Computed values

According to PBEsol+DMFT at 600 K with a fixed double counting, paramagnetic, cubic V₃Sn [#223] (double counting: fixed, bands: pbesol, kelvin: 600) has a band gap of the paramagnetic state from DMFT of 0.0 eV, a DMFT mass enhancement of 1.50, a DMFT-calculated electronic heat capacity coefficient per f.u. of 21.5 mJ/(mol K²), a DMFT long-time local moment along one axis in the paramagnetic state, maximum over sites of 0.48 μ_B and a largest single-axis instantaneous local moment from dynamical mean-field theory of 2.00 μ_B. Measurements on V3Sn (Pm-3n) find a band gap of 0 eV (a metal, no gap).
At the PBEsol+DMFT at 600 K with a fixed double counting, paramagnetic level, Cu2Sb-type MnAlGe shows a band gap of the paramagnetic state from DMFT of 0.0 eV, a largest single-axis instantaneous local moment from dynamical mean-field theory of 2.71 μ_B and a long-lived local magnetic moment (DMFT) of 2.15 μ_B. Experimentally, MnAlGe (P4/nmm) has a band gap of 0 eV (metallic, no gap).
At the r2SCAN+DMFT at 600 K with a fixed double counting, paramagnetic level, orthorhombic MgMn₂B₄ [#71] (double counting: fixed, bands: r2scan, kelvin: 600) shows a band gap of the paramagnetic state from DMFT of 0.0 eV, a long-lived local magnetic moment (DMFT) of 1.43 μ_B and an equal-time local moment from DMFT of 2.33 μ_B.
According to r2SCAN+DMFT at 600 K with a fixed double counting, paramagnetic, KNb6Te8 [P-3] has a band gap of the paramagnetic state from DMFT of 0.0 eV, a DMFT mass enhancement of 1.10, a DMFT-calculated electronic heat capacity coefficient per f.u. of 6.8 mJ/(mol K²), a largest single-axis instantaneous local moment from dynamical mean-field theory of 1.68 μ_B and a DMFT long-time local moment along one axis in the paramagnetic state, maximum over sites of 0.03 μ_B.